First-principles data

With r2SCAN+rVV10, we obtain for CaPtO2(OH)2 (Fdd2) (no spin) a density of 6.49 g/cm³ and a cohesive energy of 4.55 eV/atom. Calculations on trigonal ZnSiN<sub>2</sub> (P3m1, trigonal) with r²SCAN yield a hole mass (harmonic mean over directions) of 0.623 m_e. Calculations on zinc-blende ZnSe (F-43m, cubic) with PBEsol+D3(BJ) yield a volume of 22.3 Å³/atom. In experiments on it, the volume is 22.76 Å³/atom (diffraction). Calculations on cubic Au-In compound AuIn<sub>2</sub> (Fm-3m, cubic) (at 2 GPa) with PBEsol yield an elastic constant C44 of 27.13 GPa, a Poisson's ratio (Hill average) of 0.369, a longitudinal speed of sound in a polycrystal of 3.310 km/s, a transverse speed of sound in a polycrystal of 1.508 km/s and an elastic Debye temperature of 179.1 K. As measured, AuIn2 (Fm-3m) at ambient pressure has a Debye temperature of 187 K. With r2SCAN+rVV10, we obtain for monoclinic NaBSe<sub>3</sub> (Cc, monoclinic) a magnetic moment of 0.00 μB/atom. Calculations on trigonal AlP<sub>3</sub>O<sub>9</sub> (P-3c1, trigonal) with r²SCAN yield an electronic permittivity by r2SCAN of 2.42. With PBEsol, we obtain for tetragonal ScSiB (I4<sub>1</sub>md, tetragonal) a magnetic moment of 0.00 μB/atom. Calculations on rhombohedral (C<sub>3</sub>H<sub>9</sub>S)<sub>2</sub>(B<sub>12</sub>H<sub>12</sub>) (R-3, rhombohedral) with HSE06 yield a calculated band gap of 6.18 eV. Calculations on monoclinic CrCaSiO<sub>5</sub> (C2/c, monoclinic) with r²SCAN yield a shear modulus of 76 GPa and a Young's modulus of 194 GPa. Calculations on CaMgV2O7 (C2) with a learned potential, harmonic, on a structure that the potential relaxed and DFT didn't yield a lowest optical phonon at Γ (negative if imaginary) by a learned potential of 35 cm⁻¹, a highest phonon at Γ without the LO shift by a learned potential of 915 cm⁻¹, a lowest phonon among the waves that double the cell (negative if imaginary) by a learned potential of -30 cm⁻¹, a most imaginary phonon (negative, or 0 if there is none) by a learned potential of -43 cm⁻¹ and a top of the phonon spectrum by a learned potential of 998 cm⁻¹. With PBE0, we obtain for rock-salt CaS (Fm-3m, cubic) (+0.75% biaxial strain in the (001) plane) a calculated smallest direct gap of 5.231 eV. Experiment gives unstrained CaS (Fm-3m) a smallest direct gap of 5.3 eV. With r2SCAN+D4, we obtain for orthorhombic As<sub>2</sub>O<sub>3</sub> (Fdd2, orthorhombic) a density of 4.06 g/cm³ and an energy above competing phases of 32 meV/atom. Measurements on As2O3 (amorphous) find a density of 3.7 g/cm³. With PBE, we obtain for cubic Au-Bi-Pb compound Au<sub>4</sub>BiPb (F-43m, cubic) (remark: doubtful: it includes the strain energy of another functional's geometry) a formation energy of -0.07 eV/atom. With PW91, we obtain for rock-salt SnTe (Fm-3m, cubic) (at 1 GPa) a volume of 31.9 Å³/atom. Experiment gives SnTe (Fm-3m) at ambient pressure a volume of 31.55 Å³/atom (diffraction). With optB86b-vdW, we obtain for rhombohedral ordered Mg<sub>0.5</sub>Cd<sub>0.5</sub>Br<sub>2</sub> (R-3m, rhombohedral) a formation energy of -1.21 eV/atom. With PBEsol, we obtain for Nowotny–Juza ZnLiAs a lowest optical phonon at the zone centre (negative if imaginary) of 182.5 cm⁻¹, a mean lattice thermal conductivity at 300 K of 6.533 W/(m K) and a mean lattice thermal conductivity at 300 K with a single isotope of each element of 6.699 W/(m K).